PBE predicts that ordered Mg0.375Cd0.125Zn0.5O in #6 has a lattice constant a of 5.317 Å, a lattice constant b of 6.697 Å and a lattice constant c of 5.757 Å. WC predicts that Hf2CSn in P63/mmc (on the lattice of Nb2CSn) has a calculated band gap of 0.00 eV. r2SCAN gives ThFe2C2 in I4/mmm a formation energy of -0.05 eV per atom. r²SCAN+rVV10 gives Bi2SeCl in R-3m a net magnetic moment of 0.00 μB per atom. PET-OMAD-S (machine-learned potential) predicts that rock-salt zirconium monocarbide (+0.75% biaxial strain in the (001) plane) has a volume of 12.9 Å³ per atom. In the lab, unstrained ZrC (Fm-3m) shows a volume of 12.98 Å³/atom (298 K, diffraction). HSE06 gives Lu3PS3 in #47 a calculated least direct gap of 0.90 eV. r²SCAN+rVV10 gives NiPtTe3 in #166 a density of 9.21 g/cm³, an energy above competing phases of 37 meV/atom, a cohesive energy of 4.01 eV/atom and a states at Fermi level of 0.369 per eV per atom. r²SCAN+rVV10 predicts that Ag2CrO4 (silver(I) chromate) in #70 has a density of 5.87 g/cm³, an energy above competing phases of 16 meV/atom and a cohesive energy of 4.25 eV/atom. Experiment gives Ag2CrO4 (orthorhombic, Pnma) a density of 5.625 g/cm³.